Compound	Space group	System	Theory	Remark	Result	measured
ZnSnAs$_{2}$(110)/ZnSnP$_{2}$(110)	-	-	HSE06	not checked against measurements	valence-band edge of ZnSnAs$_{2}$ above that of ZnSnP$_{2}$ 0.42 eV; conduction-band edge of ZnSnAs$_{2}$ above that of ZnSnP$_{2}$ -0.64 eV	-
tetragonal Hf$_{2}$ZrMo	P4/mmm	-	r2SCAN	metallic, and in good metals electrons carry most of the heat	K/μ 3.40; P-wave velocity V$_{P}$ 3.84 km s⁻¹; shear wave velocity 1.77 km s⁻¹; mean sound velocity v$_{m}$ 1.99 km s⁻¹; Debye temp. 216 K; minimum lattice thermal conductivity 0.55 W m⁻¹ K⁻¹	-
rhombohedral LaScS$_{2}$	R3m	-	r2SCAN	-	closest Sc–S contact distance 2.58 Å; closest La–S contact distance 2.90 Å	-
tetragonal Zr$_{2}$Ga	I4/mcm	-	r2SCAN	-	relative volume increase due to zero-point motion 0.31 % of volume; 300 K volume 20.54 Å³ per atom; mass density at 300 K 6.80 g cm⁻³; static bulk modulus 111 GPa; B(0 K) 110 GPa; B(300 K) 108 GPa	volume = 20.39 Å³/atom (diffraction)
hexagonal CaY$_{2}$Ag$_{6}$	P6/mmm	neutral H interstitial, 27-atom simulation cell	OFR2	-	DOS within ~0.4 eV of E$_{F}$ 0.555 states/eV per atom	-
triclinic ordered Ta$_{0.5}$Nb$_{1.5}$O$_{5}$	P1	neutral Nb vacancy (site 2 of 3), 28-atom simulation cell	HSE06	-	average outward breathing displacement of the defect's nearest neighbours -0.272 Å; maximum host-atom displacement Δr$_{max}$ 1.426 Å	-
Bi2MgO4	C2/m	Pb on Bi's site, in the growth that favours it most	r2SCAN with HSE06 band edges	-	formation energy (E$_{F}$ = E$_{g}$/2) 0.54 eV	-
FeRh2Ir	I4/mmm	-	r2SCAN	-	magnetic moment 0.00 μB per atom	-